Formula & Symmetry & Case & Method & Theoretical VBM–CBM gap [eV] & measured \\
\hline
c-BP & - & - & GW (G0W0@LDA) & 2.06 & band gap = 2.0 eV (zinc blende) \\
BiCs₄SbCl₁₂ & R-3m, rhombohedral & - & r²SCAN+rVV10 & 0.28 & - \\
matlockite-type SrFBr & P4/nmm, tetragonal & - & HSE06@PBE & 6.40 & - \\
alpha-BiB3O6 & C2 & - & HSE06 & 5.29 & band gap = 4.55 eV (single crystal) \\
alpha-Mg₃Sb₂ & - & - & PBE0@PBE & 1.16 & band gap = 0.82 eV (hexagonal) \\
ordered In₀.₅Ga₀.₂₅Al₀.₂₅P & I-42m, tetragonal & - & QSGW & 2.50 & In0.5Ga0.25Al0.25P (alloy, F-43m): band gap = 2.25 eV (disordered alloy, at direct-indirect crossover composition) \\
CrNaSe₂ & R-3m, rhombohedral & -1.5% uniaxial deformation along [1-100] & LDA & 0.55 & - \\
Pb₃CaS₄ & Pm-3m, cubic & - & r2SCAN & 0.67 & - \\
MgBe2Ta2N4 & R-3m & - & HSE06 & 1.02 & - \\
SrAu2Ga5 & P4mm & - & r²SCAN+rVV10 & 0.00 & - \\
AuRbO₂ & Pmn2₁, orthorhombic & - & r²SCANh & 2.41 & - \\
rock-salt TlBr & Fm-3m & - & HSE06 & 2.87 & TlBr (CsCl type, Pm-3m): band gap = 2.68 eV (indirect) \\